{"formula": "intermetallic Ti2Ni2GaBi", "sg": "I-42d", "case": "at 600 K", "xc": "r2SCAN", "a-axis lattice thermal conductivity of a single 100 nm grain [W m⁻¹ K⁻¹]": 2.9, "lattice thermal conductivity κ_L of an individual 100 nm crystallite along the b axis [W m⁻¹ K⁻¹]": 2.9, "grain-interior phonon thermal conductivity parallel to c at 100 nm grain size [W m⁻¹ K⁻¹]": 2.5}
{"formula": "cerium tantalum oxide Ce5Ta2O12", "sg": "C2/m", "xc": "r2SCAN+U", "average QTAIM charge of Ce [e]": 2.15, "average QTAIM charge of Ta [e]": 2.75, "average QTAIM charge of O [e]": -1.35}
{"formula": "C8H18As2O4", "sg": "C2/m", "case": "at 4 GPa", "xc": "r2SCAN+D4", "atomic volume [A^3/atom]": 8.5}
{"formula": "CuSiO3", "sg": "Pmma", "case": "-1% biaxial strain in the (001) plane", "xc": "rVV10", "remark": "not the ground state", "atomic volume [A^3/atom]": 11.7, "experimental value": "unstrained CuSiO3 (R-3): volume 15.50 Å³/atom (diffraction)"}
{"formula": "PrZrIr", "sg": "P4/nmm", "xc": "r2SCAN", "ΔE_f [eV atom⁻¹]": -0.73}
{"formula": "Y3CuSiS7", "sg": "P63", "xc": "r2SCAN", "electronic contribution to the dielectric constant": 6.84, "ionic contribution to the dielectric constant": 8.45, "refractive index": 2.62, "birefringence δ": 0.060, "normal-incidence reflectivity from ε_∞": 0.200, "α_el [Å³ per formula unit]": 38.1}
{"formula": "potassium zinc phosphide KZnP", "sg": "P63/mmc", "xc": "r2SCAN", "ΔE_f [eV atom⁻¹]": -0.59}
{"formula": "Ba5Re3O15Cl", "sg": "P63cm", "case": "interstitial chlorine", "xc": "r2SCAN with HSE06 band edges", "transition level ε(0/+1) measured from the VBM [eV]": 1.45, "transition level ε(0/+1) measured down from the CBM [eV]": 2.65, "transition level ε(-1/0) measured from the VBM [eV]": 1.94, "transition level ε(-1/0) measured down from the CBM [eV]": 2.16}
{"formula": "V2B2C", "sg": "R-3m", "xc": "r2SCAN", "density [g/cm³]": 5.41, "energy relative to the most stable decomposition products [meV per atom]": 103, "E_coh per atom [eV atom⁻¹]": 6.50, "total DOS at the Fermi energy [per eV per atom]": 0.48}
{"formula": "cesium nickel sulfide CsNi2S3", "sg": "P-3m1", "xc": "HSE06", "calculated minimum vertical gap between the valence and conduction bands [eV]": 1.54, "calculated SOC-corrected band gap [eV]": 1.30}
{"formula": "Cs2TeBr3Cl3", "sg": "Cm", "xc": "r2SCAN", "static dielectric constant κ": 7.3}
{"formula": "bismuth magnesium titanium oxide Bi2MgTiO6", "sg": "P4mm", "xc": "r2SCAN shifted to the HSE06 gap with spin–orbit coupling", "calculated absorption onset energy minus bandgap [eV]": 0.90, "direct absorption onset at α = 10 μm⁻¹ [eV]": 3.19, "optical absorption coefficient for vertical transitions at a wavelength of 589 nm [per μm]": 0.00, "η_max of an ideal 0.5 μm thick solar cell (direct transitions only) [%]": 3.1}
{"formula": "NaCl-type LuN", "case": "hole carriers", "xc": "r2SCAN with spin–orbit coupling", "remark": "The undoped crystal's own electrons and holes change the coefficient by 10 μV/K or more up to 10¹⁹ per cm³ at 300 K, up to 10²⁰ at 600 K and up to 10²⁰ at 900 K, and the second set's often at heavier doping and lower temperature too. Those values, of which some even have their sign reversed, hang on the gap, and on giving electrons and holes the same relaxation time. r2SCAN usually makes a gap too narrow", "thermopower S with 1e+18 carriers/cm³ at 600 K [uV/K]": -99, "thermopower S with 1e+19 carriers/cm³ at 600 K [uV/K]": 20, "thermopower S with 1e+20 carriers/cm³ at 600 K [uV/K]": 194, "thermopower S with 1e+21 carriers/cm³ at 600 K [uV/K]": 70}
{"formula": "monoclinic As2Se3(010)/defect chalcopyrite ZnIn2Te4(100)", "xc": "r2SCAN+rVV10", "work of interfacial separation [J m⁻²]": 0.16, "closest atomic contact across the interface [Å]": 3.42, "interface dipole barrier [eV]": 0.05}
{"formula": "intermetallic AgAu2Al2", "sg": "P-1", "xc": "r2SCAN", "CIELAB lightness L*": 83, "colour parameter a*": 0.00, "CIE b*": -1, "CIELAB chroma": 1}
{"formula": "intermetallic Ag5Au2", "sg": "I4/mmm", "xc": "EAM (force field)", "lowest ω_opt(Γ) (< 0 if imaginary) [cm-1]": 40.08}